Simulation summary

Calculations on Sn2ZrSiO6 (R3) with HSE06 yield an electron effective mass of 0.98 m0.
With r²SCAN, we obtain for MgZnC (P4/mmm) (2 + 2 superlattice) a cell volume per atom of 12 Å^3/atom.
Calculations on amorphous Al80Si20 oxynitride with 50% N with r2SCAN+rVV10 (remark: a learned potential made the glass; this method failed its lab check; its conductivities tend to be low) yield an Allen–Feldman thermal conductivity κ_AF at 300 K of 1.45 W/(m K) and a heat diffusivity at 300 K of 0.632 mm²/s.
With r2SCAN+rVV10, we obtain for a-C58B42 (density 1.859 g/cm³) (remark: a learned potential made the glass; this method failed its lab check; its conductivities tend to be low) a vibrational thermal conductivity at 100 K in the Allen–Feldman model of 0.424 W/(m K), a vibrational thermal conductivity at 150 K in the Allen–Feldman model of 0.756 W/(m K), a vibrational thermal conductivity at 200 K in the Allen–Feldman model of 1.07 W/(m K), a vibrational thermal conductivity at 250 K in the Allen–Feldman model of 1.35 W/(m K), a vibrational thermal conductivity at 400 K in the Allen–Feldman model of 1.89 W/(m K) and a vibrational thermal conductivity at 500 K in the Allen–Feldman model of 2.09 W/(m K).
With DD-RSH-CAM, we obtain for a S-site vacancy in monoclinic ordered CuBSe0.5S1.5 (C2) (4c lattice site at (0.25, 0.77, 0.31) in reduced coordinates) (remark: further charges may be stable) a transition level ε(+2/0) measured from the VBM of 0.97 eV, a transition level ε(+2/0) measured down from the CBM of 1.92 eV, a transition level ε(0/-1) measured from the VBM of 1.64 eV, a transition level ε(0/-1) measured down from the CBM of 1.25 eV, a transition level ε(-1/-2) measured from the VBM of 2.42 eV and a transition level ε(-1/-2) measured down from the CBM of 0.47 eV.
With r2SCAN+rVV10, we obtain for monoclinic Li2Sn(OH)6·2H2O (P2_1/c) (at T = 300 K) a cubic anharmonic force as a percentage of the harmonic force at classical thermal displacements of 21.
With r2SCAN+rVV10, we obtain for the trigonal Mg2BaP2(10-11) surface (P-3m1) a surface energy σ of 0.6 J m⁻².
With r2SCAN+U, we obtain for monoclinic FeCuLa2O6 (C2/m) a Fe 3d orbital occupancy per atom of 5.6, a normalized first moment of the occupied Fe 3d projected density of states about the VBM of -5.90 eV, an O 2p orbital occupancy per atom of 4.9 and a normalized first moment of the occupied O 2p projected density of states about the VBM of -2.89 eV.
With LAK, we obtain for double perovskite barium zinc tungstate a cell volume per atom of 14 Å^3/atom. As measured, it has a volume of 13.37 Å³/atom (diffraction).
With r²SCAN, we obtain for SrMn2Pt3 (P6/mmm) an absorption cross section per particle volume (C_abs/V) for a small sphere immersed in water, 400 to 700 nm of 17 μm²/μm³ and an absorption cross section per particle volume (C_abs/V) for a small sphere immersed in water, 700 to 1350 nm of 6.0 μm²/μm³.
Calculations on LaGa2Ge2 (I4/mmm) with LDA yield a density of states within about 0.2 eV of the Fermi energy of 0.377 states/eV per atom.
Calculations on holes in SrZrV2O8 (C2/m) with r2SCAN+SOC yield a Seebeck coefficient at 600 K and a carrier concentration of 1e+18 cm⁻³ of 732 μV/K, a Seebeck coefficient at 600 K and a carrier concentration of 1e+19 cm⁻³ of 534 μV/K, a Seebeck coefficient at 600 K and a carrier concentration of 1e+20 cm⁻³ of 338 μV/K and a Seebeck coefficient at 600 K and a carrier concentration of 1e+21 cm⁻³ of 159 μV/K.